Simulation summary

compound	space group	method	remark	ΔH_f [eV per atom]	measured
strontium palladium tungsten oxide Sr₂PdWO₆	P2₁/c, monoclinic	r²SCAN+rVV10	-	-2.46	-
RuSi₃O₈	Immm, orthorhombic	DFT (PBEsol)	not the ground state	-2.31	-
scandium rhodium phosphide ScRhP	P6̄2m, hexagonal	r2SCAN meta-GGA	-	-1.39	-
LiMg₂Ga₂ intermetallic	P4/m, tetragonal	r2SCAN meta-GGA	-	-0.17	-
Sc₂OsPt₃Zn₂ intermetallic	R3m, rhombohedral	r2SCAN meta-GGA	-	-0.75	-
TcThBN	P4/nmm, tetragonal	r2SCAN meta-GGA	-	-1.03	-
Ti2TaRu3	P4/mmm	vdW-DF-cx	doubtful: it includes the strain energy of another functional's geometry	-0.64	-
Cs₆AgPb₈ intermetallic	R3̄, rhombohedral	r²SCAN+rVV10	-	-0.28	-
molybdenum rhenium oxide MoReO₆	P4mm, tetragonal	DFT (PBEsol)	-	-1.84	-
BiY₄O₄I	P4/mmm, tetragonal	r²SCAN+rVV10	-	-3.06	-
RbNiWCl6	P3m1	r²SCAN+U+rVV10	-	-1.30	-
strontium palladium phosphide SrPd₂P₂	I4/mmm, tetragonal	DFT (PBEsol)	-	-0.89	-
cadmium manganese bromide Cd₂MnBr₆	P3̄1m, trigonal	r²SCAN+rVV10	-	-1.10	-
lithium lead oxide Li₂PbO₂	P3̄m1, trigonal	DFT (PBE)	-	-1.41	-
Ba4FeO5	Cmcm	r²SCAN+U	-	-2.58	-
GeBrCl	Pnma, orthorhombic	r²SCAN+rVV10	-	-0.73	-
AlYCaBaPo₅	Cmc2₁, orthorhombic	r²SCAN+rVV10	-	-1.24	-
Rb2CuGaBr6	I4/m	r²SCAN+rVV10	-	-1.22	-
sodium thulium silver telluride Na₃Tm₅Ag₂Te₁₀	C2/m, monoclinic	HSEsol	-	-1.29	-
NbVO₄H	Cc, monoclinic	r²SCAN+rVV10	-	-2.40	-
cadmium zinc aluminum telluride Cd₃Zn₂Al₂Te₈	F222, orthorhombic	r2SCAN meta-GGA	-	-0.55	-
ThUO2N2	R-3m	r²SCAN+rVV10	-	-2.81	-
L12 YPt₃	Pm3̄m, cubic	DFT (PBE)	-	-0.98	formation enthalpy = -0.9007 eV/atom (direct synthesis calorimetry)
tantalum rhenium phosphide TaReP₂	P6̄m2, hexagonal	r2SCAN meta-GGA	-	-0.56	-
CuGeBr₃	R3̄c, rhombohedral	vdW-DF-cx	-	-0.38	-
AuGe₂SbTe₄	Cmmm, orthorhombic	r²SCAN+rVV10	-	-0.02	-
La₅IrPb₃ intermetallic	P6₃/mcm, hexagonal	DFT (PBE)	-	-0.66	-
calcium iridium silicide Ca₂IrSi	Amm2, orthorhombic	r2SCAN meta-GGA	-	-0.64	-
sodium nitride NaN₃	R3̄m, rhombohedral	r2SCAN meta-GGA	doubtful: it includes the strain energy of another functional's geometry	-0.12	formation enthalpy = 21.3 kJ/mol (298 K)
MoGa₂ intermetallic	Fddd, orthorhombic	r2SCAN meta-GGA	-	-0.10	-
cesium thallium chloride CsTlCl₂	Fm3̄m, cubic	r²SCAN+rVV10	-	-1.75	-
LaThAl₂ intermetallic	Amm2, orthorhombic	r2SCAN meta-GGA	-	-0.37	-